compound & symmetry & case & experiment & method & remark & result \\
\hline
Na3Cr2PaTe6 & C2/m & - & - & r2SCAN+rVV10 & - & Bader partial charge averaged over Na sites 0.84 e; Bader partial charge averaged over Cr sites 1.00 e; Bader partial charge averaged over Pa sites 1.90 e; Bader partial charge averaged over Te sites -1.07 e \\
(110) Hf$_{2}$Nb$_{2}$Zn surface & No. 139 & 7.0 Å thick film & - & LDA & doubtful: it includes the strain energy of another functional's geometry & surface energy per unit area 2.13 J/m² \\
(111) Ba$_{2}$Pt$_{3}$O$_{8}$ surface & No. 12 & O-terminated, with PtO beneath, from the bulk band edges & - & r2SCAN & - & conduction band minimum below the vacuum level 3.47 eV \\
BaAl$_{2}$(P$_{2}$O$_{7}$)$_{2}$ & No. 2 & - & - & r2SCAN & - & convex hull distance ΔE$_{hull}$ 0.0 meV atom⁻¹; cohesive energy per atom 5.81 eV per atom; volumetric mass density 3.36 g/cc \\
BaPt$_{4}$Sn$_{4}$ & No. 86 & - & - & r2SCAN & - & ⟨V$_{Bader}$⟩(Ba) 30.1 Å³; ⟨V$_{Bader}$⟩(Pt) 27.3 Å³; ⟨V$_{Bader}$⟩(Sn) 20.0 Å³ \\
Sc$_{3}$IrIn$_{2}$ & No. 65 & - & - & r2SCAN & - & absorption cross section per particle volume (C$_{abs}$/V) for a small sphere immersed in water, 400 to 700 nm 14 μm²/μm³; absorption cross section per particle volume (C$_{abs}$/V) for a small sphere immersed in water, 700 to 1350 nm 5.8 μm²/μm³ \\
α-TiAu & - & under uniaxial strain of +0.8% in the [001] direction & unstrained TiAu (Pm-3m): volume 17.23 Å³/atom (diffraction) & r2SCAN+SOC & - & atomic volume 16.8 Å3/atom \\
Mg$_{8}$CuAu$_{2}$ & No. 71 & - & - & r2SCAN & - & Im ε$_{inter}$ at ħω = 0.5 eV 93; Im ε$_{inter}$ at ħω = 0.75 eV 61; Im ε$_{inter}$ at ħω = 1 eV 35; Im ε$_{inter}$ at ħω = 1.25 eV 24; Im ε$_{inter}$ at ħω = 1.5 eV 19; Im ε$_{inter}$ at ħω = 2 eV 26 \\
C$_{2}$H$_{12}$Cl$_{2}$N$_{8}$O$_{10}$Sr & No. 2 & - & - & r2SCAN with spin–orbit coupling & - & magnitude of the valence-band spin splitting 0.00 meV; spin-splitting coefficient α$_{VB}$ 0.00 eV Å; spin splitting Δ$_{CB}$ 0.00 meV; coefficient α of the linear-in-k spin splitting in the conduction band 0.00 eV Å \\
Hf$_{6}$PdGe$_{2}$ & No. 189 & - & - & r2SCAN & - & product of resistivity and electron mean free path along the least favourable axis 36.8 ×10⁻¹⁶ Ω m² \\
Sn$_{5}$SiC$_{4}$ & No. 160 & - & - & r2SCAN+rVV10 & - & atomic volume 17.1 Å3/atom \\
YCo$_{2}$AlC & No. 63 & - & - & r2SCAN & - & elastic stiffness C11 226 GPa; elastic stiffness C12 94.7 GPa; elastic stiffness C13 121 GPa; elastic stiffness C22 277 GPa; elastic stiffness C23 75.1 GPa; elastic stiffness C33 255 GPa \\
Hf0.9Zr0.1O2 & Pbca & random alloy & - & r2SCAN & - & atomic volume 11.1 Å3/atom \\
potassium vanadium trioxide (KVO$_{3}$) & No. 57 & temperature: 300 & - & Boltzmann equation in PET-MAD, on a structure that the potential relaxed and DFT didn't & - & average phonon broadening relative to mode frequency at 300 K from the BTE with a machine-learning force field 8.75 % \\
MnPdAl & P63/mmc & - & - & r2SCAN & - & bulk modulus K 133 GPa \\
Cu$_{3}$SnS$_{4}$ & No. 215 & - & - & r2SCAN & - & g(E$_{F}$) 0.50 per eV per atom \\